Experimental results

compound	conventional cell volume (experimental)
DyCoGa5 (HoCoGa5 type, P4/mmm, 7 atoms per cell)	120.9 Å³, or 17.27 Å³ per atom
HgBa2Ca2Cu3O8 (P4/mmm, Z = 1, oxygen content 8+δ)	234 Å³, or 14.62 Å³ per atom
RbC4SO3F9 (P21/c, Z = 4, 173 K, diffraction)	976.9 Å³, or 13.57 Å³ per atom
Pd5InSe (P4/mmm, 7 atoms per cell, powder XRD)	113.2 Å³, or 16.18 Å³ per atom
Pb10Cl2(PO4)6 (apatite, P63/m, Z = 1)	626.7 Å³, or 14.92 Å³ per atom
MgV2O4 (magnesiocoulsonite, Fd-3m, 56 atoms per cell)	589.5 Å³, or 10.53 Å³ per atom
TlCuPSe3 (P21/c, 24 atoms per cell, 175 K, diffraction)	592.8 Å³, or 24.70 Å³ per atom
CaCO3 (calcite, R-3c, hexagonal axes, Z = 6)	368.7 Å³, or 12.29 Å³ per atom
LuNiC2 (orthorhombic CeNiC2-type, Amm2, 8 atoms per cell, Amm2 setting, powder XRD)	92.19 Å³, or 11.52 Å³ per atom
GdCo12B6 (SrNi12B6 type, R-3m, hexagonal axes, Z = 3, 200 K)	574.4 Å³, or 10.08 Å³ per atom
PAuClF3 (Pnma, Z = 4, diffraction)	462.1 Å³, or 19.26 Å³ per atom
In2Se3 (P61, 30 atoms per cell)	853 Å³, or 28.43 Å³ per atom
TaSeS (alloy, P63/mmc, 12 atoms per cell, powder X-ray diffraction)	245.3 Å³, or 20.45 Å³ per atom
Ba5Ta4O15 (Ba5Ta4O15 type, P-3m1, 24 atoms per cell)	341.1 Å³, or 14.21 Å³ per atom
LaF3 (hexagonal, P-3c1, 24 atoms per cell, single crystal)	330 Å³, or 13.75 Å³ per atom
Zn4B6O13 (I-43m, Z = 2, 300 K, powder X-ray diffraction)	417.8 Å³, or 9.08 Å³ per atom
LuInCo4 (C15b site-ordered cubic Laves, F-43m, Z = 4, 300 K, powder XRD)	348.7 Å³, or 14.53 Å³ per atom
SnH6C2S (P41212, 120 atoms per cell, 298 K, diffraction)	1644 Å³, or 13.70 Å³ per atom
Cs2LiAl3F12 (R-3m, hexagonal axes, Z = 3)	740 Å³, or 13.70 Å³ per atom
NbPd3 (Pmmn, Z = 6, diffraction)	361.5 Å³, or 15.06 Å³ per atom
Nb3I8 (R-3m, hexagonal axes, Z = 6, diffraction)	2087 Å³, or 31.62 Å³ per atom
CaB6 (CaB6 type (D21), Pm-3m, Z = 1)	71.47 Å³, or 10.21 Å³ per atom
SnPSe3 (P21/c, 20 atoms per cell, diffraction)	504.7 Å³, or 25.23 Å³ per atom
NdIn4Au2 (Pnma, Z = 4, 293 K, diffraction)	628.7 Å³, or 22.45 Å³ per atom
CuBi(PSe3)2 (P-31c, Z = 2, single crystal, 293 K, single-crystal X-ray diffraction)	491.4 Å³, or 24.57 Å³ per atom
EuCo2As2 (ThCr2Si2 type, I4/mmm, Z = 2, single crystal, 293 K, single-crystal X-ray diffraction)	177.7 Å³, or 17.77 Å³ per atom
PH17C5N2O4 (P212121, 116 atoms per cell, 293 K, diffraction)	953.6 Å³, or 8.22 Å³ per atom
Cu11Sb3 (Amm2, 28 atoms per cell, diffraction)	389.7 Å³, or 13.92 Å³ per atom
LiSn4Au3 (P63mc, 16 atoms per cell, diffraction)	357.8 Å³, or 22.36 Å³ per atom
Fe2SiO4 (γ (spinel), Fd-3m, 56 atoms per cell, 300 K, X-ray diffraction)	557.4 Å³, or 9.95 Å³ per atom
Ni3Si (Cu3Au type, Pm-3m, 4 atoms per cell)	43.13 Å³, or 10.78 Å³ per atom
Hf11Ga10 (I4/mmm, Z = 4, diffraction)	1557 Å³, or 18.54 Å³ per atom